crystal; symmetry; case; measured; functional; remark; result
Zn3MnSe4; P-43m; -; -; DFT-LDA; -; formation energy -0.4 eV/atom
BaSrBi10; C2/m; +4.5% shear strain between [010] and [100]; -; HSE06 hybrid DFT; -; calculated band gap 0.0 eV
beta-vanadium pentoxide; P21/m; -; V2O5 (Pmmn): volume 12.65 Å³/atom (diffraction); r2SCAN+U; -; volume 12 Å³/atom
Na3C2O6; Pnnm; -; -; r2SCAN meta-GGA; -; "states at the Fermi level per eV per atom of its element (C 2p) 0.00; states at the Fermi level per eV per atom of its element (O 2p) 0.84"
NiBF6; P1; -; -; r2SCAN+U; the magnetic order is undecided; "largest atomic moment 1.75 μB; magnetisation 0.11 T; lead of parallel spins over the best other order 0.0 meV per magnetic atom"
HgInAu4Ag2Mg4; P2/m; -; -; HSE06 hybrid DFT; -; calculated band gap 0.0 eV
pyrochlore praseodymium zirconate; -; -; -; r2SCAN meta-GGA; -; bulk modulus 174 GPa
Mg4HfSnO8; F-43m; Bi substituting for Sn, 1 in 4; -; r2SCAN meta-GGA; -; "lattice constant a 8.621 Å; mean distance from the doped site to its 4 nearest neighbours 2.108 Å; change in volume per atom 1.154 %"
InPbI3; R-3; -; -; r2SCAN+rVV10; -; "electrons per atom (filled shells, I 5p) 5.3; band centre from the valence band top (filled shells, I 5p) -2.43 eV"
Cs2CuZnCl6; I4/mmm; -; -; r2SCAN+U+rVV10; -; "energy above hull 30 meV/atom; density 3.91 g/cm³"
GaIn2Pd4La; R-3m; -; -; r2SCAN meta-GGA; -; states at the Fermi level per eV per atom of its element (Ga 4p) 0.33
Ti2La2O5Se2; C2/m; -; -; HSE06 + spin-orbit coupling; -; "undoped conductivity over relaxation time (best conducting, 900 K) 0.00098 ×10¹⁸ per Ω m s; undoped conductivity over relaxation time (second, 900 K) 0.00090 ×10¹⁸ per Ω m s"
CaBa2B2Se3S3; P1; -; -; HSE06 hybrid DFT; -; "density 3.887 g/cm³; mean distance to the nearest neighbour 2.210 Å; lattice constant a 6.720 Å; lattice constant b 6.755 Å; lattice constant c 8.138 Å; mean distance from S to its nearest neighbour 1.801 Å"
Hf4TlGaN2; P-6m2; -; -; MS1; -; density of states within about 0.2 eV of the Fermi level 0.301 states/eV per atom
Fr2RbYCl6; Fm-3m; -; -; r2SCAN+rVV10; -; "electron density of states mass 0.40 m_e; effective density of conduction states at 300 K 6.3e+18 per cm³; distance to the next conduction band 0.22 eV; hole mass 3.8 m_e; hole density of states mass 12 m_e; effective density of valence states at 300 K 1.1e+21 per cm³"
Ta2AcRbO7; P4/mmm; -; -; r2SCAN meta-GGA; -; distance to the next valence band 0.00 eV
SnIn5Sr2; I4mm; -; -; r2SCAN meta-GGA; -; "electrons per atom (filled shells, In 5s) 1.3; band centre from the Fermi level (filled shells, In 5s) -5.15 eV; electrons per atom (filled shells, In 5p) 2.1; band centre from the Fermi level (filled shells, In 5p) -2.50 eV; electrons per atom (filled shells, Sn 5s) 1.5; band centre from the Fermi level (filled shells, Sn 5s) -6.97 eV"
BiGeTe3; C2/m; n-type carriers; -; HSE06 + spin-orbit coupling; -; "Seebeck coefficient at 300 K (doping 1e+18 per cm³) -8 μV/K; Seebeck coefficient at 300 K (doping 1e+19 per cm³) -44 μV/K; Seebeck coefficient at 300 K (doping 1e+20 per cm³) -114 μV/K; Seebeck coefficient at 300 K (doping 1e+21 per cm³) -17 μV/K"
RuIBr2; Amm2; -; -; r2SCAN+rVV10; -; formation energy -0.3 eV/atom
Cu2Pd3Sr; P6/mmm; -; -; r2SCAN meta-GGA; -; states at the Fermi level 0.36 per eV per atom
LiLa2NbO6; P21/c; +3% shear strain between [001] and [010]; -; r2SCAN+rVV10; -; "energy relative to the unstrained cell 2.460 meV/atom; shear stress 2.066 GPa"
NpBa2S4; Pbam; -; -; r2SCAN+rVV10; -; mean electron effective mass 8.10 m_e
SnIr2Ba2; C2/c; -; -; r2SCAN meta-GGA; -; elastic constant (C46) 0.3 GPa
PdIrHf2; Cmcm; -; -; r2SCAN meta-GGA; -; "unscreened plasma energy of free electrons 3.79 eV; least unscreened plasma energy over polarisations 2.26 eV; lowest plasmon 13.98 eV; sunlight absorbed by an opaque piece 45 %; daylight through a 10 nm film 30 %; width of hyperbolic range 0.00 eV"